r2SCAN meta-GGA run on RbNaF2 (space group P4/nmm) finished: per-atom electron population of the occupied Rb(4p) states = 6.0, band center ε_4p − E_VBM of occupied Rb states = -7.54 eV, per-atom electron population of the occupied F(2p) states = 5.8, band center ε_2p − E_VBM of occupied F states = -0.45 eV
r²SCAN+U run on MnPO4 (space group C2/c), at 300 K finished: wavenumber below which vibrational modes carry 50% of the heat current = 84 cm⁻¹, wavenumber below which vibrational modes carry 90% of the heat current = 255 cm⁻¹
r²SCAN+U run on silver zinc plutonium oxide AgZn₂PuO₆ (space group P1) finished: formation energy from the elements = -1.68 eV atom⁻¹
r²SCAN with HSE06 band edges run on BaGeTeO6 (space group P-6c2), Te vacancy finished: transition level ε(1-/2-) measured from the VBM = 3.55 eV, transition level ε(1-/2-) measured down from the CBM = 1.40 eV, transition level ε(3-/4-) measured from the VBM = 4.40 eV, transition level ε(3-/4-) measured down from the CBM = 0.55 eV
r2SCAN meta-GGA run on aluminum germanide Al₆Ge₅ (space group R3̄c) finished: ρ = 3.95 g/cm^3, energy relative to competing phases = 47 meV/atom, cohesive energy of the solid = 3.68 eV atom⁻¹
HSE06 hybrid DFT run on osmium ruthenium nitride OsRuN₄ (space group P2/m), (1,1) superlattice finished: formation energy from the elements = 0.46 eV atom⁻¹
r2SCAN meta-GGA run on (101)-oriented intermetallic BaAu surface (space group Cmcm) finished: work function Φ = 2.33 eV
r2SCAN meta-GGA run on Ca₂Mg₂GeSi (space group P4mm), calculated at 300 K finished: wavenumber below which vibrational modes carry 50% of the heat current = 75 cm⁻¹, wavenumber below which vibrational modes carry 90% of the heat current = 175 cm⁻¹
r2SCAN meta-GGA run on cadmium sulfide CdS (space group Pmmn) (remark: without LO-TO splitting) finished: top zone-centre optical mode = 331 cm⁻¹; vs expt.: CdS (F-43m): highest zone-centre phonon = 246 cm⁻¹ (film, 4.1 nm, 100 K, in situ resonant Raman)
r²SCAN+rVV10 run on Nb₆C₅(111̄) [C2/m] deposited on TaIrTe₄(001) [Pmn2₁] finished: W_sep = 1.37 J m-2, closest atomic contact across the interface = 2.72 Å, Φ(Nb₆C₅) − Φ(TaIrTe₄) = -0.926 eV
PET-OMat-S (machine-learned potential) run on RbNaMg2Bi2 (space group P4mm) finished: formation energy from the elements = -0.40 eV atom⁻¹
r²SCAN with HSE06 band edges run on HgPbP14 (space group Pnma), O on P's site, site 8d at 0.14 0.05 0.14 finished: E_ZPL (hole capture, initial charge -1) = 1.05 eV, E_rel (h⁺ capture at q = -1) = 0.74 eV
PET-OMat-S (machine-learned potential) run on intermetallic Sc₆Au₄AlIn (space group I4/mmm) finished: average volume per atom = 20.2 Å³/atom
r²SCAN+rVV10 run on BaSn2S3 (space group Pm) finished: average electron effective mass = 0.47 m_0
r²SCAN+rVV10 run on cesium phosphide CsP₇ (space group Pbcm), calculated at 600 K finished: median speed of the phonons responsible for heat conduction along the easiest heat-flow direction = 1.3 km s⁻¹, median phonon scattering time for heat-carrying modes in the direction of best heat conduction = 1.6 ps
r²SCAN+rVV10 shifted to the HSE06 gap run on C₄H₁₄CdCl₄N₂ (space group P2₁/c) finished: direct optical absorption onset E_onset at 1 μm⁻¹ = 5.35 eV, computed offset of the absorption onset above the band gap = 0.46 eV, direct optical absorption onset E_onset at 10 μm⁻¹ = 5.58 eV, linear absorption coefficient (direct transitions, 589 nm) = 0.00 per μm, limiting efficiency of a 0.5-micrometre-thick solar cell based on the direct absorption spectrum = 0.0 %
r2SCAN meta-GGA run on niobium vanadium oxide NbVO₅ (space group P4/nmm), (102) facet, terminated by O (out of VO₃), with O, a half layer of O, Nb, VO₃, O, VO₂ (out of VO₃) and Nb beneath, from the bulk band edges finished: VBM depth below vacuum = 8.86 eV
DFT (PBEsol) run on aluminum antimonide AlSb (space group P4₂/mnm), uniaxially strained by -0.5% along [110] finished: min. optical phonon freq. at Γ (imag. as negative) = 12.85 cm⁻¹, average κL at 300 K = 11.88 W/(m K), phonon thermal conductivity κph in the plane normal to c at 300 K = 10.42 W/(m K), lattice contribution to the c-axis thermal conductivity at 300 K = 14.79 W/(m K), orientation-averaged phonon thermal conductivity at 300 K for isotopically pure material = 12.01 W/(m K); vs expt.: unstrained AlSb (F-43m): thermal conductivity = 0.6 W/(cm K) (298 K, lattice part), thermal conductivity = 56 W/(m K) (300 K)
r²SCAN + SOC run on Cs3RbF4 (space group I4/mmm) finished: r2SCAN Eg w/ SOC = 6.02 eV
r2SCAN meta-GGA run on intermetallic Mg₆Rh₅Au (space group Cmmm) finished: bulk modulus B = 123 GPa
r2SCAN meta-GGA run on L10 NiCu (space group P4/mmm) finished: Ni 3d projected DOS at the Fermi level (states/eV per Ni atom) = 1.28, Cu 3d projected DOS at the Fermi level (states/eV per Cu atom) = 0.29
r²SCAN+U run on bismuth nickel scandium oxide Bi₂NiScO₆ (space group Pc) finished: average electron effective mass = 6.40 m_0
r2SCAN meta-GGA run on intermetallic MgFePd₁₄ (space group P4/mmm) finished: NN Fe–Pd separation = 2.71 Å, minimum Pd–Pd interatomic distance = 2.73 Å, NN Mg–Pd separation = 2.74 Å
PBEsol+U run on trirutile NiTa₂O₆ (remark: on the crystal relaxed again in that, with a U of 6.2 eV on Ni) finished: ε∞ = 5.66
r²SCAN+rVV10 run on Sc₂Te₂S (space group P1̄) finished: formation energy from the elements = -1.68 eV atom⁻¹
HSE06 hybrid DFT run on TaSi₂C₃ (space group Imm2) finished: min. optical phonon freq. at Γ (imag. as negative) = 162.2 cm⁻¹
r2SCAN meta-GGA run on vanadium cobalt rhodium germanide VCoRhGe (space group I4̄m2) finished: local magnetic moment on V = 0.23 μ_B, local magnetic moment on Co = 0.89 μ_B, local magnetic moment on Rh = -0.03 μ_B
r2SCAN meta-GGA run on intermetallic Sc₄PdAu₂Zn (space group R3̄m) finished: Vzz at the Pd nucleus = 0.43 ×10²¹ V/m², quadrupole asymmetry parameter for palladium = 0.00, Pd quadrupolar coupling magnitude = 6.90 MHz, highest ν_NQR(Pd) = 2.07 MHz, Vzz at the Zn nucleus = -1.09 ×10²¹ V/m², quadrupole asymmetry parameter for zinc = 0.00
r2SCAN meta-GGA run on holmium titanium silicide HoTiSi (space group P4/nmm) finished: G = 60.7 GPa, Young's modulus = 151 GPa, Poisson's ratio = 0.24, ρ = 6.57 g/cm^3, bulk modulus −V(∂P/∂V) = 96.8 GPa, universal anisotropy factor AU = 0.78
r2SCAN meta-GGA run on intermetallic Ru₅Ir₇ (space group Cm) finished: average Ru Bader charge = 0.24 e, average Ir Bader charge = -0.17 e
r²SCAN+U run on Ag2NiF4 (space group Pbam) finished: band gap pressure coefficient = -6.9 meV/GPa, computed hydrostatic deformation potential of the gap (dE_g/dlnV) = 0.45 eV, computed dE_g^dir/d ln V = -0.25 eV, fractional change in magnetic moment per fractional change in volume = -0.01, bulk modulus −V(∂P/∂V) = 65.1 GPa
GAM run on potassium thallium silicide KTlSi (space group P6̄m2) finished: formation energy from the elements = 0.33 eV atom⁻¹